{"compound": "In₄Au(100) slab", "space_group": "C2/m", "system": "6.0 Å thick", "method": "AM05", "D(E) averaged from about 0.2 eV below to about 0.2 eV above E_F [states/eV per atom]": 0.442}
{"compound": "elpasolite YNaCs₂Cl₆", "method": "r²SCAN", "formation energy from the elements [eV/atom]": -2.48, "measured": "formation enthalpy = -2400 kJ/mol (ideal cryolite (elpasolite), cubic, single crystal, 298 K, solution calorimetry with thermochemical cycle)"}
{"compound": "CoNiTlSe₂", "space_group": "I4̄m2", "system": "double counting: fixed, kelvin: 600", "method": "PBEsol+DMFT at 600 K with a fixed double counting", "smaller of the magnetic-ion shares of the valence and conduction band edge states in DMFT, taken as 0 when no gap exists or a wide band sets it [%]": 0.0}
{"compound": "RhLiO₂", "space_group": "R3̄m", "method": "PBEsol", "conduction-band effective mass [m_0]": 0.64}